{"compound": "LaRu₂IrB₂", "space_group": "Cmmm, No. 65", "method": "r²SCAN", "CIE 1976 lightness": 73, "CIELAB red-green coordinate a*": 4, "b* coordinate in CIELAB colour space": 2, "chroma (C*_ab)": 4}
{"compound": "Pb₂AsI", "space_group": "R3̄m, No. 166", "method": "r²SCAN+rVV10", "remark": "without scattering by electrons; metallic, and in good metals electrons carry most of the heat; the lattice part leaves out scattering by electrons, so may be too high", "κ_lat along the a axis at 300 K from the phonon Boltzmann equation in r2SCAN [W m⁻¹ K⁻¹]": 1.45, "r2SCAN lattice thermal conductivity κ_L in the b direction at 300 K from the phonon Boltzmann equation [W m⁻¹ K⁻¹]": 1.45, "lattice thermal conductivity κ_L in the c direction at 300 K from the phonon BTE with the r2SCAN functional [W m⁻¹ K⁻¹]": 1.06, "isotopically pure average lattice thermal conductivity at 300 K (r2SCAN, BTE) [W m⁻¹ K⁻¹]": 1.32, "r2SCAN Boltzmann-transport lattice thermal conductivity κ_l along the best-conducting direction at 300 K [W m⁻¹ K⁻¹]": 1.45}
{"compound": "Ta₂NiCuAl₂", "space_group": "C2/m, No. 12", "method": "r²SCAN", "remark": "the magnetic order is undecided", "highest magnetic moment on any atom [μ_B]": 0.22, "saturation magnetization [T]": 0.05, "abs(P(E_F)) [%]": 25, "ferromagnetic stabilization energy relative to the lowest competing magnetic order [meV per magnetic atom]": 3}
{"compound": "rutile SnO₂", "system": "Al dopant on a Sn site, at the allowed chemical potentials that minimize its formation energy", "method": "r²SCAN with HSE06 band edges", "remark": "further charges may be stable", "formation energy for E_F in the middle of the band gap [eV]": 1.73}
{"compound": "C2H2N8O3Pb", "space_group": "C2/c", "method": "r²SCAN+rVV10", "theoretical energy gap [eV]": 3.32}
{"compound": "Li3Sc(BO3)2", "space_group": "P21/c", "system": "at 300 K", "method": "r²SCAN", "50% quantile of the κ_L-weighted phonon frequency distribution [cm⁻¹]": 82, "90% quantile of the κ_L-weighted phonon frequency distribution [cm⁻¹]": 186}
{"compound": "MgGa₂SiN₄", "space_group": "I4̄2m, No. 121", "system": "biaxial ε_∥ = -1.5%, (001) plane", "method": "r²SCAN0", "theoretical energy gap [eV]": 5.39}
{"compound": "cubic GaP", "method": "GFN1-xTB (tight binding)", "cell volume per atom [Å³ per atom]": 22.5, "experiment": "volume 20.24 Å³/atom (diffraction)"}
{"compound": "Cs2RuTe3O12", "space_group": "R-3m", "method": "r²SCAN", "nearest-neighbour bond length d(Te–O) [Å]": 1.90, "nearest-neighbour bond length d(Ru–O) [Å]": 1.98, "nearest-neighbour bond length d(Cs–O) [Å]": 3.07}
{"compound": "Zr₆FeTe₂", "space_group": "P6̄2m, No. 189", "system": "(112̄0) surface plane", "method": "r²SCAN", "E_surf [J/m2]": 1.30}
{"compound": "Zr₆CuAl₂", "space_group": "P6̄2m, No. 189", "method": "r²SCAN", "nearest-neighbour bond length d(Zr–Cu) [Å]": 2.68, "nearest-neighbour bond length d(Zr–Al) [Å]": 2.96}
{"compound": "Mn3SiO8", "space_group": "C2/c", "method": "r²SCAN+U", "enthalpy of formation [eV per atom]": -2.09}
{"compound": "rutile-type IrO₂(101) on top of α-Li₂O(111)", "method": "r²SCAN+rVV10", "minimum atom–atom distance between film and substrate [Å]": 1.81, "interface dipole (ID) [eV]": 2.72}
{"compound": "SrNiZnGe₂", "space_group": "I4̄m2, No. 119", "method": "r²SCAN", "average interband dielectric loss factor ε″ over the 800–2500 nm band": 15}
{"compound": "Rb₂PtClF₃", "space_group": "Amm2, No. 38", "method": "r²SCAN", "CBM effective mass [m_0]": 1.90}
{"compound": "PbBi7O8Cl8", "space_group": "Pmm2", "method": "HSE06+D3", "cell volume per atom [Å³ per atom]": 18.1}
{"compound": "Ac2PuO6", "space_group": "Pnnm", "method": "r²SCAN+U", "saturation magnetization [T]": 0.13}
{"compound": "Tb11Pd4In9", "space_group": "Cmmm", "method": "r²SCAN", "nearest-neighbour bond length d(Tb–Pd) [Å]": 2.84, "nearest-neighbour bond length d(Pd–In) [Å]": 3.02, "d_NN(In–In) [Å]": 3.04, "nearest-neighbour bond length d(Tb–In) [Å]": 3.20}
{"compound": "Co2CuGa4", "space_group": "P4/mmm", "method": "r²SCAN", "highest magnetic moment on any atom [μ_B]": 0.82, "saturation magnetization [T]": 0.00, "abs(P(E_F)) [%]": 0.00, "ferromagnetic stabilization energy relative to the lowest competing magnetic order [meV per magnetic atom]": -13}
{"compound": "Y₈Pt₃Te₄S", "space_group": "R3̄m, No. 166", "method": "r²SCAN+rVV10", "4d-projected local density of states at the Fermi level per eV per yttrium atom": 0.95, "5d-projected local density of states at the Fermi level per eV per platinum atom": 0.090, "5s-projected local density of states at the Fermi level per eV per tellurium atom": 0.011, "5p-projected local density of states at the Fermi level per eV per tellurium atom": 0.13, "3p-projected local density of states at the Fermi level per eV per sulfur atom": 0.058}
{"compound": "CuGe₂O₅", "space_group": "I4/mcm, No. 140", "method": "r²SCAN", "magnetization M [μB/atom]": 0.00}
{"compound": "Y₂SiTe", "space_group": "I4₁/amd, No. 141", "method": "r²SCAN+rVV10", "enthalpy of formation [eV per atom]": -1.26}
{"compound": "SrMg₂Cu₂", "space_group": "I4/mmm, No. 139", "method": "r²SCAN", "remark": "without LO-TO splitting", "highest optical phonon frequency at Γ [cm⁻¹]": 265}
{"compound": "YZn₃As₃", "space_group": "Ama2, No. 40", "method": "r²SCAN", "mean atoms-in-molecules (AIM) basin volume for Y [Å^3]": 15.6, "mean atoms-in-molecules (AIM) basin volume for Zn [Å^3]": 15.6, "mean atoms-in-molecules (AIM) basin volume for As [Å^3]": 28.8}
{"compound": "RbNdW₂O₈", "space_group": "C2/c, No. 15", "method": "r²SCAN", "optical permittivity ε_opt": 4.01, "lattice contribution to the static dielectric constant": 7.69, "optical refractive index": 2.00, "optical anisotropy Δn": 0.044, "below-gap reflectance": 0.112, "electronic polarizability volume [Å³ per formula unit]": 20.2}
{"compound": "Zn₃(PO₄)₂·8H₂O", "space_group": "C2/m, No. 12", "method": "r²SCAN+rVV10", "cell volume per atom [Å³ per atom]": 7.8}
{"compound": "C₁₃H₁₇N₃OS", "space_group": "P1̄, No. 2", "method": "r²SCAN+rVV10", "zz component of the O electric-field-gradient tensor in its principal axis system [×10²¹ V/m²]": -18.6, "η_Q(O)": 0.87, "magnitude of C_Q(O) [MHz]": 11.5, "frequency of the uppermost O NQR line [MHz]": 3.11, "zz component of the S electric-field-gradient tensor in its principal axis system [×10²¹ V/m²]": -23.2, "η_Q(S)": 0.80}
{"compound": "Mg2Ga2Se3S2", "space_group": "P-3m1", "system": "at 300 K", "method": "r²SCAN+rVV10", "50% quantile of the κ_L-weighted phonon frequency distribution [cm⁻¹]": 64, "90% quantile of the κ_L-weighted phonon frequency distribution [cm⁻¹]": 105}
{"compound": "Al₆Ge", "space_group": "R3̄m, No. 166", "method": "r²SCAN", "crystal density [g/cm³]": 3.42, "ΔE vs. competing phases [meV/atom]": 89, "crystal binding energy relative to isolated atoms [eV per atom]": 3.54, "DOS at E_F [per eV per atom]": 0.38}
{"compound": "Cs₂ZrSe₃", "space_group": "Cmcm, No. 63", "method": "r²SCAN+rVV10 shifted to the HSE06 gap", "theoretical offset of the absorption onset above the band gap [eV]": 0.01, "absorption threshold for vertical transitions at α = 10 μm⁻¹ [eV]": 2.28, "589 nm absorption coefficient due to k-conserving transitions [per μm]": 0.00, "ideal solar cell efficiency for a 0.5 μm thick absorber with direct absorption only [%]": 19.3}
{"compound": "H-type La2Si2O7", "space_group": "P-1", "method": "r²SCAN", "static dielectric constant κ": 14.2}
{"compound": "BaBiO(AsO₄)", "space_group": "P1̄, No. 2", "method": "r²SCAN", "highest longitudinal-optic (LO) polar mode frequency [cm⁻¹]": 871}